Simulation summary

When Ga2Al2AsSb3 (C2) is calculated with r2SCAN, the calculated energy gap is 0.98 eV.
We ran r2SCAN on the (100) face of tetragonal ScTaGe (scandium tantalum germanide) (P4/nmm) (terminated by ScTaGe over ScTaGe) and found that its surface energy σ is 2.07 J m-2.
When TaSi2 on Si(110), with segregated S is calculated with r2SCAN, the γ_int is 1.31 J m-2.
When Ti2Ge3Si (Pmma) is calculated with r2SCAN, the electron-phonon resistivity at 300 K is 23.0 μΩ cm.
We ran r2SCAN with HSE06 band edges on an antimony antisite on the silver site (Sb_{Ag}) in α-silver antimony sulfide (C2/c) (site 4e at 0 0.49 0.25) and found that its ZPL (e⁻ capture at q = +1) is 1.16 eV, its reorganisation energy λ for electron capture by a centre of charge +1 is 0.81 eV, its mean energy of the phonons coupled to electron capture by a center of charge +1 is 10 meV, its Huang–Rhys factor (lower bound) for electron capture in the +1 charge state is 82.4 and its classical nonradiative multiphonon (NMP) barrier for electron capture in charge state +1 is 0.04 eV.
When tetragonal Sr2Pt4BiSb3 (strontium platinum bismuth antimonide) (P-4m2) is calculated with r2SCAN, the free-carrier plasma energy without interband screening is 3.95 eV, the minimum unscreened ħω_p over polarizations is 2.82 eV, the energy of the lowest plasmon mode is 13.36 eV, the plasmonic quality factor −ε1/ε2 at 633 nm is 0.28, the percentage of solar radiation absorbed by an opaque slab is 42 % and the fraction of daylight transmitted by a 10-nm-thick film is 38 %.
When orthorhombic Ta2VSi2Ge (Cmmm) is calculated with r2SCAN+rVV10, the E_form is -0.19 eV atom⁻¹.
When Sc4Pt2Ag (R-3m) is calculated with r2SCAN, the average Sc Bader charge is 1.57 e, the average Pt Bader charge is -2.64 e and the average Ag Bader charge is -1.01 e.
We ran r2SCAN+rVV10 on Ge20Sb38Te23Se19 glass (remark: a learned potential made the glass) and found that its harmonic cV at 500 K is 0.235 J/g·K and its harmonic cV at 600 K is 0.235 J/g·K.
We ran r2SCAN on tetragonal Cs2NiBr5 (cesium nickel bromide) (P4/mmm) and found that its E_form is -1.40 eV atom⁻¹.
When BaAl2SiSe6 (P1) (+1.2% biaxial strain in the (010) plane) is calculated with HSE06, the V/N is 27.4 Å^3/atom.
When hexagonal Sc6NiSb2 (scandium nickel antimonide) (P-62m) is calculated with r2SCAN, the DOS at EF with SOC is 0.67 per eV per atom.
When rhombohedral Ti4SnC2 (titanium tin carbide) (R-3m) is calculated with r2SCAN, the optical absorption per unit volume of a small spherical particle in water between 400 and 700 nm is 13 μm²/μm³ and the optical absorption per unit volume of a small spherical particle in water between 700 and 1350 nm is 6.1 μm²/μm³.
When monoclinic Ag2Al2Te3S (C2) is calculated with r2SCAN+SOC, the intrinsic carrier concentration at 900 K is 1.2e+15 cm^-3.
We ran r2SCAN on monoclinic Ho2Al3Si2 (holmium aluminum silicide) (C2/m) and found that its photon-energy span of the hyperbolic band is 0.00 eV, its C*ab is 1, its lightness L* is 80.2, its a* value is 0.00, its colour coordinate b* is -1 and its plasma energy (minimum over polarisation directions) is 3.93 eV.
When tetragonal ScZrTa2C4 (scandium zirconium tantalum carbide) (I4/mmm) is calculated with r2SCAN, the optical absorption per unit volume of a small spherical particle in water between 400 and 700 nm is 12 μm²/μm³ and the optical absorption per unit volume of a small spherical particle in water between 700 and 1350 nm is 10 μm²/μm³.
When tetragonal intermetallic HfCrRh14 (P4/mmm) is calculated with r2SCAN, the occupation n_5d per Hf atom is 2.9, the EF-referenced center of mass of the occupied Hf 5d partial DOS is -3.27 eV, the occupation n_3d per Cr atom is 4.8, the EF-referenced center of mass of the occupied Cr 3d partial DOS is -2.15 eV, the occupation n_4d per Rh atom is 8.2 and the EF-referenced center of mass of the occupied Rh 4d partial DOS is -3.01 eV.
When orthorhombic intermetallic Mo2NiPt (Pmm2) (at 2 GPa) is calculated with PBEsol+DMFT, the long-time d-shell moment in the paramagnet (maximum over sites) is 0.130 μB, the largest instantaneous d-shell magnetic moment is 1.762 μB and the m*/m_band is 1.237.
We ran r2SCAN on a free-standing 2D crystal of trigonal ruthenium(III) iodide (P-31m) (1 layer) and found that its workfunction is 5.31 eV.
We ran PBEsol on RbCdP (P4/nmm) and found that its harmonic average of the effective mass of holes over crystal directions is 0.464 m0, its modulus of rigidity (Hill average) is 17.51 GPa, its Young's modulus (Voigt–Reuss–Hill average) is 43.61 GPa, its elastic stiffness coefficient c11 is 69.55 GPa and its elastic stiffness coefficient c12 is 14.07 GPa.
We ran r2SCAN0 on palladium on the hafnium site (Pd_{Hf}) in cubic hafnium(IV) nitride (16.7% Pd) (remark: doubtful) and found that its calculated largest spacing between adjacent energy levels near the Fermi level is 1.551 eV. When undoped Hf3N4 (I-43d) is measured, the band gap is 2.05 eV (soft X-ray absorption and emission spectroscopy).
We ran r2SCAN+U on the (11-20) surface of delafossite AgFeO2 (R-3m) (ending in AgFeO2 over AgFeO2, from the bulk band edges) and found that its surface ionization energy is 5.32 eV.
We ran HSE06 on C10H18N4O6 (P-1) and found that its calculated minimum direct band gap is 5.87 eV and its calculated band gap with SOC is 5.85 eV.
When tetragonal SrPd2F11 (strontium palladium fluoride) (I4/mcm) is calculated with r2SCAN, the normalized volume derivative of the magnetic moment, (V/M)(dM/dV) is 0.00 and the bulk modulus is 47.7 GPa.
We ran r2SCAN on orthorhombic intermetallic Nb4W3Rh (Pmmm) and found that its lightness (L*) is 84, its CIELAB a* (+ red, − green) is 1, its b* (CIELAB color) is 7 and its metric chroma C*ab is 7.
When n-type carriers in hexagonal Ba3Sc2TeO9 (P63mc) is calculated with r2SCAN+SOC, the Seebeck coefficient at 300 K and a carrier concentration of 1e+18 cm⁻³ is -480 uV/K, the Seebeck coefficient at 300 K and a carrier concentration of 1e+19 cm⁻³ is -285 uV/K and the Seebeck coefficient at 300 K and a carrier concentration of 1e+20 cm⁻³ is -112 uV/K.
When nitrogen on the tellurium site (N_{Te}) in wurtzite magnesium telluride (in the growth that favours it most) is calculated with r2SCAN+rVV10 with HSE06 band edges, the formation energy in the +3 charge state with the Fermi level at the valence band maximum is 2.39 eV, the formation energy in the +2 charge state with the Fermi level at the valence band maximum is 2.57 eV, the formation energy in the +1 charge state with the Fermi level at the valence band maximum is 2.94 eV, the formation energy in the 0 charge state with the Fermi level at the valence band maximum is 2.44 eV and the formation energy in the -1 charge state with the Fermi level at the valence band maximum is 3.07 eV.
When tetragonal intermetallic Zr8Cu (I4/mmm) is calculated with r2SCAN, the lightness (L*) is 79, the CIELAB a* (+ red, − green) is 5, the b* (CIELAB color) is 1 and the metric chroma C*ab is 5.
We ran r2SCAN on hexagonal intermetallic Zr3Ni2IrZn3 (P-62m) and found that its occupation n_3d per Zn atom is 9.9 and its EF-referenced center of mass of the occupied Zn 3d partial DOS is -7.29 eV.
We ran r2SCAN on SrAlGe (P-6m2) and found that its DOS near EF (about ±0.2 eV) is 0.389 states/eV per atom and its Fermi velocity averaged over the Fermi surface is 6.173 10⁵ m/s.
When monoclinic Ba3V4O13 (barium vanadium oxide) (C2/c) is calculated with PBE+D3, the calculated minimum direct band gap is 3.04 eV.
When monoclinic Hf2STe3 (C2/m) (+3% biaxial strain in the (100) plane, other dimensions held) is calculated with rev-vdW-DF2, the calculated energy gap is 0.00 eV.